Simulation summary

rocksalt CaS; GW (G₀W₀@PBE); computed E_gap 4.0 eV; vs observed: band gap 4.4 eV (indirect)
BaB₂C₂ in I4/mcm, #140; HSE06; computed E_gap 0.4 eV
antifluorite Na₂O; PBE; computed E_gap 2.0 eV
1T-HfSe₂ in P-3m1, #164; HSE06; computed E_gap 1.2 eV; vs observed: band gap 1.1 eV
BiF₃ in R-3, #148; r2SCAN+D4; computed E_gap 5.2 eV
LuAuO₂ in R-3m, #166; G0W0 with spin-orbit coupling; computed E_gap 3.8 eV
BaYCuCoO₅ in P4mm, #99; r2SCAN; computed E_gap 0.4 eV
Al₂Ti in Immm, #71; rVV10; computed E_gap 0.0 eV